{"compound": "PtGeAs", "space_group": "P2_1/c", "method": "HSE06 hybrid DFT", "computed band-gap energy [eV]": 0.2}
{"compound": "AgCu2SbTe4", "space_group": "I-42m", "method": "HSE06 hybrid DFT", "computed band-gap energy [eV]": 0.0}
{"compound": "Cs2Ag2Se3", "space_group": "C2/c", "method": "r²SCAN+rVV10", "computed band-gap energy [eV]": 0.6}
{"compound": "tetragonal perovskite SrTaO2N", "method": "GW (G₀W₀@r²SCAN)", "computed band-gap energy [eV]": 2.2, "experimental value": "band gap = 2.1 eV (tetragonal perovskite, powder, diffuse reflectance)"}
{"compound": "TaW2Mo4 (110)", "space_group": "I4mm", "system": "d_slab = 11.1 Å", "method": "vdW-DF2", "computed band-gap energy [eV]": 0.0}
{"compound": "Zr2SnS2Se4", "space_group": "P3m1", "system": "uniaxially strained by -1.2% along [11-20]", "method": "HSE06+D3(BJ)", "computed band-gap energy [eV]": 0.7}
{"compound": "Ni3Pd3Ge2Si", "space_group": "P-62m", "method": "HSE06 hybrid DFT", "computed band-gap energy [eV]": 0.0}
{"compound": "RbNa2NpCl6", "space_group": "R3", "method": "HSE06 hybrid DFT", "computed band-gap energy [eV]": 3.9}
{"compound": "Gd2.167Y0.833GaO6", "space_group": "Cmc2_1", "system": "randomly mixed alloy", "method": "HSE06 hybrid DFT", "computed band-gap energy [eV]": 5.3}
{"compound": "chalcopyrite ZnSnSb2", "method": "HSE06 hybrid DFT", "computed band-gap energy [eV]": 0.5, "experimental value": "band gap = 0.4 eV"}
{"compound": "In3AlP4", "space_group": "I-42m", "method": "HSE06 hybrid DFT", "computed band-gap energy [eV]": 2.0, "experimental value": "In3AlP4 (alloy, P63mc): band gap = 2.05 eV (nanostructure, 300 K, cathodoluminescence)"}
{"compound": "Ba3Zn2NpO9", "space_group": "P-3m1", "method": "HSE06 hybrid DFT", "computed band-gap energy [eV]": 0.0}
{"compound": "Cd2SeTe", "space_group": "P-4m2", "system": "-2.25% uniaxial deformation along [001], cell otherwise fixed", "method": "HSE06 hybrid DFT", "computed band-gap energy [eV]": 1.4}
{"compound": "Na3HfV2Se6", "space_group": "C2/m", "method": "HSE06 hybrid DFT", "computed band-gap energy [eV]": 1.2}
{"compound": "gray As", "space_group": "R-3m", "system": "uniaxially strained by -1% along [11-20]", "method": "r²SCAN+D3(BJ)", "computed band-gap energy [eV]": 0.0, "experimental value": "unstrained As (amorphous): band gap = 1.18 eV (300 K)"}
{"compound": "RbSrTiCl6", "space_group": "Cc", "method": "r²SCAN+U+rVV10", "computed band-gap energy [eV]": 1.7}